What is the ionization potential of Ne? It is 21.56 eV. La's ionization potential is 5.58 eV. The ionization potential of the Ir atom is 8.97 eV. Tables give the ionization potential of Ag as 7.58 eV. The ionization potential of the Fe atom is 7.90 eV. For Ra, the ionization potential is 5.28 eV. The ionization potential of the Ca atom is 6.11 eV. The ionization potential of the Cm atom is 5.99 eV. For Sb, the ionization potential is 8.61 eV. For H, the ionization potential is 13.60 eV.